[DFT (PBE)] Nb3Sb (Pm-3n): atomic volume = 18.8 Å³/atom [observed: volume = 18.19 Å³/atom (diffraction)]
[DFT (r2SCAN)] Rb2HgF2 (P4/nmm): atomic volume = 24.9 Å³/atom
[PET-OMAD-S (machine-learned potential)] KLaS2 (R-3m): atomic volume = 28.3 Å³/atom [observed: volume = 28.79 Å³/atom (300 K, diffraction)]
[r²SCAN+rVV10] Ru3Nb3Te8 (R3): atomic volume = 25.9 Å³/atom
[MACE-MPA-0 (machine-learned potential)] ZnP4 (P41212), +2.4% uniaxial strain along [100]: atomic volume = 18.5 Å³/atom
[EAM (force field)] B2 CuPd (Pm-3m): atomic volume = 13.7 Å³/atom [observed: volume = 13.34 Å³/atom (diffraction)]
[DFT (r2SCAN)] Li4Ge7O16 (P2/m): atomic volume = 10.0 Å³/atom
[r²SCAN+U] double perovskite strontium nickel molybdate (I4/m): atomic volume = 12.2 Å³/atom [observed: volume = 12.16 Å³/atom (diffraction)]